Task: estimate the PBEsol+DMFT result for Mo<sub>2</sub>PtS<sub>6</sub> in P-3m1 (lattice parameters set to Zr<sub>2</sub>PtS<sub>6</sub> values).
Answer: linear specific heat coefficient γ 24.174 mJ/(mol K²)

Task: estimate the r2SCAN meta-GGA result for BaY<sub>2</sub>ZnO<sub>5</sub> in Pnma.
Answer: equilibrium volume at 300 K 14.01 Å^3/atom, density ρ at T = 300 K 6.06 g/cm3, static bulk modulus 137 GPa, inverse compressibility at 0 K 134 GPa, inverse compressibility at 300 K 131 GPa and isobaric heat capacity at 300 K 192.6 J/(mol K)
When BaY2ZnO5 (Pnma) is measured, the volume is 13.81 Å³/atom (diffraction).

Task: estimate the PBEsol+DMFT result for MgCuS<sub>2</sub>(11-20) surface in P3m1 (3.8 Å thick layer).
Answer: linear specific heat coefficient γ 10.072 mJ/(mol K²)

Task: estimate the r2SCAN meta-GGA result for HoSF in P4/nmm.
Answer: constant-volume heat capacity at 50 K 13.8 J/(mol K), constant-volume heat capacity at 100 K 36.3 J/(mol K), constant-volume heat capacity at 200 K 59.4 J/(mol K), constant-volume heat capacity at 298 K 67.2 J/(mol K), constant-volume heat capacity at 600 K 72.9 J/(mol K) and constant-volume heat capacity at 1000 K 74.1 J/(mol K)